Calculated properties

Q: What does r2SCAN + SOC give for Ca3Be2(HPO4)2(PO4)2·4H2O in P-1?
A: The energy separation of the spin-split valence bands is 0.00 meV, the valence-band spin-splitting strength αv is 0.00 eV Å, the conduction band spin-splitting energy is 0.00 meV and the k-linear conduction-band spin-splitting coefficient is 0.00 eV Å.

Task: estimate the HSE06 hybrid DFT result for a V(Ti)-Nb(Ti) pair in anatase TiO2 in #141 (remark: the host may rearrange around Nb_Ti–v_Ti(0)).
Answer: metastable transition level ε(0/-) measured from the VBM 1.96 eV and metastable transition level ε(0/-) measured down from the CBM 1.68 eV

Q: What does r2SCAN meta-GGA give for monoclinic BaSr4Ag intermetallic in #11?
A: The Ba quadrupolar asymmetry parameter ηQ is 0.81 and the Ag quadrupolar asymmetry parameter ηQ is 0.61.

Q: What does r2SCAN meta-GGA give for Rb2Li2SrF7 in C2/m?
A: The magnetic moment per atom is 0.08 μB/atom.

Q: What does r2SCAN+D4 give for ZnGeS3 in Cm?
A: The magnetic moment per atom is 0.00 μB/atom.

Task: estimate the r2SCAN meta-GGA result for hexagonal La2Au3Zn6 intermetallic in #189.
Answer: B0 78 GPa

Task: estimate the HSE06 + SOC result for valence-band holes in orthorhombic CaGa2S4 (calcium gallium sulfide) in #66.
Answer: thermopower S with 1e+18 carriers/cm³ at 300 K 590 μV/K, thermopower S with 1e+19 carriers/cm³ at 300 K 393 μV/K, thermopower S with 1e+20 carriers/cm³ at 300 K 210 μV/K and thermopower S with 1e+21 carriers/cm³ at 300 K 62 μV/K

Q: What does PBEsol+DMFT at 600 K give for cubic CaPd3O4 (calcium palladium oxide) in #223?
A: The minimum of the magnetic-ion character at the VBM and at the CBM (DMFT, 0 if gapless or if the gap is set by a wide band) is 0.00 %.

Task: estimate the r2SCAN with HSE06 band edges result for Li(Ca) in cubic CaBa2TeO6 in #225 (remark: further charges may be stable).
Answer: ZPL (e⁻ capture at q = 0) 4.42 eV, lattice relaxation energy for electron capture by the 0 charge state 1.20 eV, mean phonon energy ħω for electron capture at q = 0 52 meV, HR factor S, lower limit (e⁻ capture, charge state 0) 23.2, classical NMP barrier (e⁻ capture, initial charge state 0) 2.16 eV and luminescence band maximum for radiative capture of an electron by the defect with charge 0 3.22 eV

Task: estimate the r2SCAN+U result for tetragonal ordered Sr3Zr0.5Ti1.5TcO9 in #79.
Answer: ρ 5.56 g/cm^3 and formation energy ΔEcp relative to the most competing phases 7 meV atom⁻¹

Task: estimate the SG4 result for hexagonal CaInSn intermetallic in #194.
Answer: calculated bandgap energy 0.00 eV

Q: What does r2SCAN with HSE06 band edges give for interstitial O in BaSb2O6 in P-31m (in the growth that favours it most)?
A: The formation energy in the +4 charge state with the Fermi level at the valence band maximum is 0.06 eV, the formation energy in the +3 charge state with the Fermi level at the valence band maximum is -0.27 eV, the formation energy in the +1 charge state with the Fermi level at the valence band maximum is 0.94 eV, the formation energy in the 0 charge state with the Fermi level at the valence band maximum is 2.63 eV, the formation energy in the -1 charge state with the Fermi level at the valence band maximum is 6.46 eV and the formation energy in the -2 charge state with the Fermi level at the valence band maximum is 9.98 eV.

Q: What does r2SCAN meta-GGA give for orthorhombic In5Bi intermetallic in #65?
A: The small-sphere absorption in water over the 400–700 nm range is 5.8 μm²/μm³ and the small-sphere absorption in water over the 700–1350 nm range is 1.5 μm²/μm³.

Q: What does HSE06 + SOC give for valence-band holes in orthorhombic Ge3Te2Se in #59?
A: The maximum PF/τ at 300 K is 22 ×10¹⁰ W/(m K² s), the maximum PF/τ at 600 K is 66 ×10¹⁰ W/(m K² s) and the maximum PF/τ at 900 K is 110 ×10¹⁰ W/(m K² s).

Task: estimate the r2SCAN meta-GGA result for Gd3CuGeS7 in P63.
Answer: ⟨q_Bader⟩(Gd) 1.95 e, ⟨q_Bader⟩(Cu) 0.39 e, ⟨q_Bader⟩(Ge) 1.44 e and ⟨q_Bader⟩(S) -1.10 e

Task: estimate the r2SCAN shifted to the HSE06 gap result for trigonal CsNaTcF6 (cesium sodium technetium fluoride) in #163.
Answer: direct absorption edge (α = 1 μm⁻¹) 5.98 eV, calculated blueshift of the absorption onset from the bandgap 1.47 eV, direct absorption edge (α = 10 μm⁻¹) 7.71 eV, linear absorption coefficient (direct transitions, 589 nm) 0.00 per μm and maximum theoretical PV efficiency for a 0.5-micrometer-thick absorber (direct absorption only) 0.0 %

Task: estimate the r2SCAN+rVV10 with HSE06 band edges result for cubic CuI(111)A on top of trigonal SrZn2P2(0001).
Answer: valence band offset of CuI with respect to SrZn2P2 0.296 eV and conduction band offset of CuI with respect to SrZn2P2 1.41 eV

Q: What does HSEsol give for tetragonal ScZr4 intermetallic in #87?
A: The lowest zone-center optical phonon frequency (negative if imaginary) is 75.23 1/cm.

Q: What does r2SCAN meta-GGA give for a (010)-oriented surface of monoclinic MgCu2SiSeS3 in #8?
A: The surface energy is 0.69 J/m^2.

Q: What does HSE06 hybrid DFT give for a F(O)-B(Si) pair in orthorhombic Si2N2O in #36 (remark: B_Si–F_O(-2) is lower with its parts further apart; the host may rearrange around B_Si–F_O(-2))?
A: The spin magnetic moment in the -2 charge state is 0 Bohr magnetons.

Task: estimate the r2SCAN meta-GGA result for Fr2TlCuF6 in Fm-3m.
Answer: absolute value of eQV_zz/h at the copper nucleus 0.072 MHz, highest ν_NQR(Cu) 0.036 MHz, EFG Vzz (F) 13.2 ×10²¹ V/m² and F quadrupolar asymmetry parameter ηQ 0.00

Q: What does r2SCAN with HSE06 band edges give for V(Ca) in K2NiF4-type Ca2SiO4?
A: The transition level ε(-/2-) measured from the VBM is 1.37 eV and the transition level ε(-/2-) measured down from the CBM is 4.76 eV.

Q: What does r2SCAN meta-GGA give for tetragonal ZnLi2GeO4 in #121?
A: The hole effective mass (harmonic mean over directions) is 1.666 mₑ.

Task: estimate the Boltzmann equation in r2SCAN+U, with Gd's mass set to 55.8 result for GdCuO2 in R-3m (temperature: 300, mass of: Gd, mass: 55.8).
Answer: average frequency-normalised phonon broadening at 300 K from Boltzmann transport in r2SCAN+U with a modified mass for one element 1.60 %, κC/(κP + κC) at T = 300 K (phonon BTE, r2SCAN+U, mass substitution on one element) 1.00 %, four-phonon scattering fraction for heat-carrying phonons at 300 K (BTE, r2SCAN+U, one element's mass changed) 13.0 % and mean free path Λ50 at which the normalised cumulative κ_lat reaches 0.5 (r²SCAN+U BTE, one element's mass modified, T = 300 K) 88.4 nm

Q: What does GW (G₀W₀@r2SCAN) give for monoclinic Ca2BiFeO6 (calcium bismuth iron oxide) in #12?
A: The calculated direct band gap is 1.93 eV, the quasiparticle weight at the valence band maximum is 0.67 and the quasiparticle renormalization factor Z at the CBM is 0.70.

Q: What does r2SCAN+rVV10 and r2SCAN give for orthorhombic Ca2MgSb2 (calcium magnesium antimonide) in #36?
A: The piezoelectric stress coefficient e33 maximized over crystal orientation is 0.93 C m⁻², the highest longitudinal piezoelectric charge constant d is 48.0 pC/N, the largest piezoelectric shear constant d is 54.6 pC/N, the hydrostatic piezoelectric strain coefficient (magnitude) is 22.4 pC/N, the maximum longitudinal g coefficient is 215 mV m/N and the max. coupling kt² is 13.7 %.

Task: estimate the r2SCAN meta-GGA result for a (100)-oriented surface of orthorhombic La2Rh3Al9 intermetallic in #63 (outermost layer LaRhAl2, subsurface Al).
Answer: tensile surface stress τ averaged over in-plane directions 2.0 N/m

Task: estimate the r2SCAN meta-GGA result for cubic FeCo intermetallic in #227.
Answer: ⟨q_Bader⟩(Fe) 0.13 e and ⟨q_Bader⟩(Co) -0.13 e

Task: estimate the r2SCAN meta-GGA result for Mg2Ag4ZnGa2 in C2/m.
Answer: DOS at the Fermi level 0.27 per eV per atom

Q: What does r2SCAN meta-GGA give for hexagonal SrNi2Si (strontium nickel silicide) in #194?
A: The free-carrier plasma energy without interband screening is 5.46 eV, the lowest bare plasma energy over all polarisations is 1.57 eV, the lowest plasmon energy is 4.09 eV, the energy width of the transparent range above the plasmon is 0.00 eV, the plasmonic figure of merit −ε′/ε″ at 633 nm is 0.04 and the solar absorptivity of the opaque material is 42 %.

Task: estimate the r2SCAN meta-GGA result for UAs in P63/mmc (started as NiAs type) (remark: doubtful: the cell isn't fully relaxed).
Answer: volume per atom 26.2 Å³/atom
As measured, UAs (Fm-3m) has a volume of 23.96 Å³/atom (diffraction).

Q: What does PET-OMat-S (machine-learned potential) give for Ti3TaAl2N2 in P-3m1 (P-3m1 order with 0% unlike pairs)?
A: The energy relative to the P3m1 ordering is 18.45 meV atom⁻¹.